DFT results

Task: estimate the r²SCAN+rVV10 result for C$_{12}$H$_{11}$NO$_6$ (#2).
Answer: computed band gap 2.43 eV

Task: estimate the r²SCAN+rVV10 result for BiMnSn$_2$Te$_5$ (#4).
Answer: nearest neighbours (Mn–Te) 2.68 Å, nearest neighbours (Bi–Te) 2.91 Å and nearest neighbours (Sn–Te) 2.93 Å

Q: What does r²SCAN+rVV10 give for Rb3Sr2US6 (C2/m)?
A: The formation energy is -1.93 eV per atom.

Task: estimate the r²SCAN shifted to the HSE06 gap result for Mg$_8$B$_5$N$_{10}$I (#74).
Answer: refractive index at 589 nm (along a) 2.01, refractive index at 589 nm (along b) 1.75 and refractive index at 589 nm (along c) 1.75

Q: What does HSE06 hybrid DFT give for AgTcO$_4$Br (#12)?
A: The computed least direct gap is 1.57 eV and the computed band gap with spin-orbit coupling is 1.42 eV.

Task: estimate the r²SCAN+rVV10 result for Se$_{89}$As$_{11}$ glass (remark: a learned potential made the glass; its conductivities tend to be high).
Answer: Cahill-Pohl minimum thermal conductivity at 300 K 0.23 W/(m K), Cahill-Pohl minimum thermal conductivity at high temperature 0.24 W/(m K), longitudinal speed of sound 2.00 km/s and transverse speed of sound 1.07 km/s

Q: What does r2SCAN meta-GGA give for NaY2TaO6 (R3)?
A: The electron mass (in the ab plane) is 6.0 m_e and the electron mass (along c) is 4.0 m_e.

Q: What does PET-OMat-S+D3(BJ) (machine-learned potential) give for HfZrNiS$_4$ (#8) ((001)-plane biaxial strain: +2%)?
A: The lowest optical phonon at the zone centre (negative if imaginary) is 95.18 cm⁻¹.

Task: estimate the r2SCAN meta-GGA result for LaMgGa2 (Pnma).
Answer: interband ε2 (3 eV) 13 and interband ε2 (5 eV) 9.3

Task: estimate the mTASK result for LiHgN (#160).
Answer: density of states within about 0.2 eV of the Fermi level 0.226 states/eV per atom

Experiment gives YAsO4 (I41/amd) a volume of 12.40 Å³/atom (diffraction).
Task: estimate the r2SCAN meta-GGA result for YAsO$_4$ (#63).
Answer: volume 14.5 Å³ per atom

Q: What does r2SCAN meta-GGA give for TiCu$_3$Au$_2$ (#2)?
A: The largest atomic moment is 0.72 μB, the magnetisation is 0.00 T, the size of the spin polarisation at Fermi level is 0.00 % and the lead of parallel spins over the best other order is -11 meV per magnetic atom.